Simulation summary

r²SCAN + spin-orbit coupling gives Ag7PSe6 (P213) a valence-band split-off energy of 0.12 eV, a valence-band spin splitting of 6 meV and a spin splitting of the conduction band of 0.00 meV.

r²SCAN+rVV10 predicts that nevskite (BiSe) (absolute temperature 300 K) has a lattice contribution to the thermal conductivity parallel to a of 2.0 W/mK and a lattice thermal conductivity along [010] of 2.0 W/mK. In experiments on it, the thermal conductivity is 0.6 W/(m K) (300 K, less the electrons' part).